DFT results

Q: What does HSE06 hybrid DFT give for a (010)-oriented Nb2NiO6 surface (space group Pbcn) (top layer 6 O, then Ni, from the bulk band edges)?
A: The surface electron affinity is 4.77 eV.

Q: What does HSE06 hybrid DFT give for the (210) surface of Cs3NiF7 (space group P4/mbm) (ending in 2 F over Cs, F, Cs, Ni (out of CsNiF), F and F, from the bulk band edges)?
A: The surface electron affinity is 4.31 eV.

Q: What does r2SCAN meta-GGA give for a (110)-oriented Dy2O3 surface (space group Ia-3) (top layer Dy, then Dy2O6, Dy, DyO2, O, 2 Dy, O, DyO2 and Dy3O6, from the bulk band edges) (remark: 4f levels left out)?
A: The surface electron affinity is 0.64 eV.

Task: estimate the HSE06 hybrid DFT result for a (001)-oriented Rb2BiMoO8P surface (space group Ibca) (top layer 2 O, then Mo, from the bulk band edges).
Answer: surface electron affinity 2.23 eV

Task: estimate the HSE06 hybrid DFT result for a (101)-oriented ZnEuSbF surface (space group P4/nmm) (7.7 Å slab).
Answer: surface electron affinity 3.08 eV

Task: estimate the r2SCAN meta-GGA result for the (101) surface of Hf2N2S (space group Immm) (ending in Hf over N, from the bulk band edges).
Answer: surface electron affinity 1.58 eV

Q: What does r²SCAN+rVV10 give for a (101)-oriented VF5 surface (space group Pnma) (top layer 3 F, then V (out of VF), 2 F, 2 F, F (out of VF), VF2 and F, from the bulk band edges)?
A: The surface electron affinity is 7.21 eV.

Q: What does HSE06 hybrid DFT give for a (11-1)-oriented CrSO4F surface (space group C2/c) (top layer O, then S, O and 2 O, from the bulk band edges)?
A: The surface electron affinity is 6.28 eV.

Q: What does DFT-LDA give for a sheet of orthorhombic GeS (space group Pnma) (1 layer)?
A: The surface electron affinity is 3.70 eV.
In the lab, GeS (Pnma) shows a surface electron affinity of 4.11 eV (photoemission ionisation energy minus band gap).

Q: What does HSE06 hybrid DFT give for a (0001)-oriented Cr2S3O12 surface (space group R-3) (top layer Cr, then 3 O, from the bulk band edges)?
A: The surface electron affinity is 4.29 eV.

Task: estimate the DFT-LDA result for an atomically thin sheet of LiO2Cl (space group P4_2/ncm) (2-layer slab).
Answer: surface electron affinity 2.34 eV

Q: What does DFT (PBEsol) give for a (100)-oriented CuYOSe surface (space group P4/nmm) (5.8 Å slab)?
A: The surface electron affinity is 2.90 eV.

Task: estimate the HSE06 hybrid DFT result for the (101) surface of AgCuInGaTe4 (space group I-4) (ending in Cu over Te, from the bulk band edges).
Answer: surface electron affinity 4.17 eV

Q: What does r2SCAN meta-GGA give for the (001) surface of Rb2WO4 (space group C2/m) (ending in 2 O over W, from the bulk band edges)?
A: The surface electron affinity is 1.98 eV.

Q: What does HSE06 hybrid DFT give for a (100)-oriented SnAu3P7 surface (space group P2_1/m) (top layer Au2Sn, then 2 P, from the bulk band edges)?
A: The surface electron affinity is 4.52 eV.

Task: estimate the HSE06 hybrid DFT result for a (011)-oriented Ba2SiSe4 surface (space group P2_1/m) (top layer Ba, then 2 Se, from the bulk band edges).
Answer: surface electron affinity 1.76 eV

Q: What does r²SCAN+D4 give for a (11-20)-oriented LaRbS2 surface (space group R-3m) (4.3 Å slab)?
A: The surface electron affinity is 1.55 eV.

Q: What does HSE06 hybrid DFT give for the (31-2) surface of NiMn4O8 (space group C2/m) (ending in O over O and Mn, from the bulk band edges)?
A: The surface electron affinity is 4.47 eV.

Q: What does r²SCAN+U+rVV10 give for the (10-10) surface of CsNiBr3 (space group P63/mmc) (ending in Cs over Br, from the bulk band edges)?
A: The surface electron affinity is 3.02 eV.

Q: What does HSE06 hybrid DFT give for a (110)-oriented Hf3GeO8 surface (space group P-43m) (top layer HfGeO4, then 2 O, from the bulk band edges)?
A: The surface electron affinity is 1.70 eV.

Task: estimate the HSE06 hybrid DFT result for a (211)-oriented CsSH surface (space group I4/m) (top layer H, then Cs2S2, from the bulk band edges).
Answer: surface electron affinity 0.54 eV

Task: estimate the r2SCAN meta-GGA result for a (010)-oriented Ga2Ge2O7 surface (space group C2/m) (top layer Ga, then 2 O, from the bulk band edges).
Answer: surface electron affinity 5.33 eV

Q: What does HSE06 hybrid DFT give for the (100) surface of Cs2KTbCl6 (space group Fm-3m) (ending in half a plane of Cs over Cl, from the bulk band edges) (remark: 4f levels left out)?
A: The surface electron affinity is 0.47 eV.

Task: estimate the HSE06 hybrid DFT result for a (111)-oriented Ni3GeS4 surface (space group C2) (top layer 2 Ni, then Ge, from the bulk band edges).
Answer: surface electron affinity 4.43 eV

Q: What does HSE06 hybrid DFT give for the (010) surface of β-Sn2P2O7 (space group P-1) (ending in half a plane of O over Sn, from the bulk band edges)?
A: The surface electron affinity is 3.04 eV.

Q: What does HSE06 hybrid DFT give for a (20-1)-oriented monoclinic GeP surface (space group C2/m) (top layer P, then 2 P, from the bulk band edges)?
A: The surface electron affinity is 4.00 eV.

Task: estimate the mTASK result for a (010)-oriented Ag2SiTe3 surface (space group Cmc2_1) (11.4 Å slab).
Answer: surface electron affinity 3.51 eV

Task: estimate the r2SCAN meta-GGA result for a (112)-oriented Sn2Ba3O7 surface (space group I4/mmm) (top layer Ba (out of BaO), then O (out of BaO) and 2 O, from the bulk band edges).
Answer: surface electron affinity 1.76 eV

Q: What does HSE06 hybrid DFT give for a (100)-oriented ordered Cd0.5Zn0.5Te surface (space group P-4m2) (top layer CdTe, then ZnTe, from the bulk band edges)?
A: The surface electron affinity is 3.77 eV.

Task: estimate the r²SCAN+rVV10 result for the (10-14) surface of InGeTe3 (space group R-3) (ending in Te over InTe and Ge, from the bulk band edges).
Answer: surface electron affinity 4.62 eV

Q: What does HSE06 hybrid DFT give for a (-111)-oriented C14H20CuN4O12Zn surface (space group P-1) (top layer H, then H, O, H2O2, H and C2H, from the bulk band edges)?
A: The surface electron affinity is 3.10 eV.

Task: estimate the HSE06 hybrid DFT result for the (0001) surface of 2H-MoS2 (space group P63/mmc) (ending in S over Mo, from the bulk band edges).
Answer: surface electron affinity 4.26 eV
As measured, MoS2 (P63/mmc) has a surface electron affinity of 4 eV.